Computed values

triclinic C16H10Cu3N7S3 in P1, no. 1 was studied in r2SCAN+rVV10, where its energy above hull equals 249 meV/atom, its cohesive energy equals 5.11 eV/atom and its density equals 2.08 g/cm³. Within r2SCAN+rVV10 with HSE06 band edges, the rhombohedral RbNdS2(0001)/hexagonal CaP(10-10) heterointerface (remark: 4f levels left out) is found to have a valence offset (film less substrate) of 0.01 eV and a conduction offset (film less substrate) of 2.06 eV. tetragonal MgHgSe2 in I-42d, no. 122 (temperature: 300) was studied in r2SCAN+rVV10, where its lattice thermal conductivity along c at 300 K by the Boltzmann equation in r2SCAN equals 0.68 W/(m K). the (10-11) rhombohedral HfRh4Al3 surface in R-3m, no. 166 (terminated by Al over Rh and Al) was studied in r2SCAN, where its work function equals 4.2 eV. tetragonal FeTiSbO6 in P4_2nm, no. 102 (at 600 K) was studied in r2SCAN+U, where its lattice thermal conductivity equals 6.7 W/(m K), its isotopically pure lattice thermal conductivity equals 6.7 W/(m K), its lattice thermal conductivity in 100 nm grains equals 5.1 W/(m K), its lattice thermal diffusivity equals 1.9 mm²/s, its isochoric heat capacity equals 3.49 MJ/(m³ K) and its heat capacity weighted anharmonic linewidth percent of frequency equals 3.9. Within r2SCAN+rVV10, orthorhombic PS2F in Pnna, no. 52 (at 300 K) is found to have a lattice thermal conductivity of 2.1 W/(m K), an isotopically pure lattice thermal conductivity of 2.1 W/(m K), a lattice thermal conductivity in 100 nm grains of 1.9 W/(m K), a lattice thermal diffusivity of 1.3 mm²/s, an isochoric heat capacity of 1.56 MJ/(m³ K) and a heat capacity weighted anharmonic linewidth percent of frequency of 3.0. Within r2SCAN, Ba2Pt2Au in Immm is found to have an absorption of a small sphere in water (400 to 700 nm) of 16 μm²/μm³ and an absorption of a small sphere in water (700 to 1350 nm) of 6.1 μm²/μm³. rhombohedral CaAl2B2O7 in R32, no. 155 was studied in PET-MAD-S 1.6 (machine-learned potential), where its shear modulus (Hill average) equals 34.33 GPa, its Young's modulus (Hill average) equals 92.80 GPa, its elastic constant C11 equals 195.1 GPa, its elastic constant C12 equals 64.82 GPa, its elastic constant C13 equals 61.85 GPa and its elastic constant C33 equals 172.5 GPa. monoclinic TlNbOBr4 in C2, no. 5 was studied in r2SCAN+rVV10, where its lattice constant a equals 13.06 Å, its lattice constant b equals 3.970 Å, its lattice constant c equals 7.655 Å, its density equals 5.556 g/cm³, its mean distance to the nearest neighbour equals 2.439 Å and its β of the conventional cell equals 107.6 °. Measurements on it find a = 13.049, b = 4.027, c = 7.706 Å (crystal structure determination, on the paper's own axes). Within r2SCAN with HSE06 band edges, the N_B defect in monoclinic Ga7BN8 in Cm, no. 8 is found to have a zero phonon line (hole capture at charge -1) of 2.09 eV, a relaxation energy (hole capture at charge -1) of 0.90 eV, a mean phonon energy (hole capture at charge -1) of 56 meV, a classical barrier to nonradiative capture (hole capture at charge -1) of 0.39 eV, an emission peak if radiative (hole capture at charge -1) of 1.18 eV and an emission width at 300 K (hole capture at charge -1) of 0.59 eV. Within LDA, Al4Se3S in P3m1 is found to have a hole mass (harmonic mean over directions) of 0.475 m_e. Within r2SCAN, Cs2KGaH6 in Fm-3m is found to have an energy above hull of 47 meV/atom, a cohesive energy of 2.14 eV/atom and a density of 3.65 g/cm³.